Simulation summary

CeSiO4 (space group I41/amd) by r²SCAN => phonon contribution to the Helmholtz free energy (T = 50 K) 78 meV/atom, phonon contribution to the Helmholtz free energy (T = 100 K) 77 meV/atom, phonon contribution to the Helmholtz free energy (T = 200 K) 69 meV/atom, phonon contribution to the Helmholtz free energy (T = 298 K) 55 meV/atom, phonon contribution to the Helmholtz free energy (T = 600 K) -24 meV/atom, phonon contribution to the Helmholtz free energy (T = 1000 K) -182 meV/atom
Sc4Rh5Cu (space group P4/mmm) by r²SCAN => wavelength of the reflectance dip 430 nm, reflectivity at the bottom of the spectral dip 37 %
Cs3U2SCl10 (space group I4/mmm) by r2SCAN+U => c-axis hole effective mass 8.6 m_e
WFe3 (space group Immm) by r2SCAN + spin-orbit coupling => magnetocrystalline anisotropy constant 1.50 MJ/m³, anisotropy field 2.6 T, κ (magnetic hardness) 0.96, upper limit of the energy product 411 kJ/m³, magnetic polarization J (spin only) 1.44 T
BiInS2 (space group C2/m), electrons in the conduction band by HSE06 + spin-orbit coupling => Seebeck coefficient at 300 K and a carrier concentration of 1e+18 cm⁻³ 15 μV K⁻¹, Seebeck coefficient at 300 K and a carrier concentration of 1e+19 cm⁻³ 15 μV K⁻¹, Seebeck coefficient at 300 K and a carrier concentration of 1e+20 cm⁻³ 12 μV K⁻¹, Seebeck coefficient at 300 K and a carrier concentration of 1e+21 cm⁻³ -38 μV K⁻¹
GeSi7O16 (space group P3121) by r²SCAN (remark: signs depend on the cell's orientation) => piezoelectric strain tensor component d11 2.8 pC/N, piezoelectric strain tensor component d14 -0.3 pC/N
C14H16N2OS (space group P21) by r2SCAN+rVV10 => E_form -0.04 eV atom⁻¹
InGa3Se4 (space group P63mc), (11-20) face by r2SCAN+rVV10 => surface energy per unit area 0.78 J m⁻²
MnScF7 (space group P21) by r2SCAN+U and HSE06 => vibrational frequency with the highest IR intensity 560 cm^-1, intensity of the strongest infrared line 776 km/mol, sum of IR intensities 4732 km/mol, highest polar LO phonon frequency 768 cm^-1
Lu2CuB4O10 (space group P21/c) by r²SCAN => μ_Cu 0.68 μ_B
BiCrSnO6 (space group P42nm) by HSE06 => high-frequency relative permittivity 5.02, refractive index n 2.24, Δn 0.169, reflectance R (hν < Eg) 0.147, electronic polarizability volume 14.7 Å³ per formula unit
Cs2VCl4F2 (space group C2/m) by r2SCAN+U+rVV10 => splitting between the top valence band and the next same-spin band 0.14 eV
NaSrAlF6 (space group P312) by MS-PBEl => CBM effective mass 0.57 m_e
LiScIn4S8 (space group R3m) by r²SCAN => E_form -1.12 eV atom⁻¹
delta-Y2S3 (space group P21/m) by r²SCAN => E_form -2.41 eV atom⁻¹; vs experimental value: formation enthalpy = -1180 kJ/mol (298 K)
C16 Zr2Ni (space group I4/mcm) by r²SCAN => average volume per atom 18.3 Å³ per atom; vs experimental value: volume = 18.32 Å³/atom (diffraction)
Tb3ONSe2 (space group C2/m) by r2SCAN shifted to the HSE06 gap => static index of refraction (electronic only) 2.43, high-frequency relative permittivity 5.92, real part of the complex refractive index at 589 nm 2.57, double refraction at long wavelengths 0.062, birefringence at a wavelength of 589 nm 0.088, reciprocal dispersive power 13
BaCu2P2 (space group P4/nmm), under biaxial strain of -1.5% in the (001) plane by r²SCAN => DOS near EF (about ±0.2 eV) 0.372 states/eV per atom, ⟨σ∥⟩ (tension positive) -2.184 GPa
In2ThBr6 (space group C2/c), electrons in the conduction band by r2SCAN + spin-orbit coupling => peak relaxation-time-normalized power factor at 300 K 4.5 ×10¹⁰ W/(m K² s), peak relaxation-time-normalized power factor at 600 K 4.5 ×10¹⁰ W/(m K² s), peak relaxation-time-normalized power factor at 900 K 4.3 ×10¹⁰ W/(m K² s)
Co5Zn2SiB2 (space group P4/mbm) by r²SCAN => B-site Vzz 0.23 ×10²¹ V/m², (Vxx − Vyy)/Vzz at the B site 0.92, B quadrupolar coupling constant CQ (absolute value) 0.228 MHz, maximum boron nuclear quadrupole resonance (NQR) frequency 0.129 MHz
PtPTe (space group Pbcn) by r2SCAN+rVV10 => electron effective mass along c 0.45 m_e, electron mass parallel to the b-axis 2.0 m_e, electron effective mass along the a axis 3.1 m_e
Be35MoO36 (space group P3m1) by r²SCAN => G-modulus 146 GPa, Young's modulus of elasticity 360 GPa
Si2CS2 (space group I-4m2) by HSE06 => calculated bandgap energy 1.46 eV
Y3Ni7As4 (space group C2/m) by r²SCAN => Y 4d electron count per atom (filled states) 2.3, normalized first moment of the occupied Y 4d projected density of states about EF -3.06 eV, Ni 3d electron count per atom (filled states) 8.9, normalized first moment of the occupied Ni 3d projected density of states about EF -1.82 eV, As 4s electron count per atom (filled states) 1.5, normalized first moment of the occupied As 4s projected density of states about EF -12.14 eV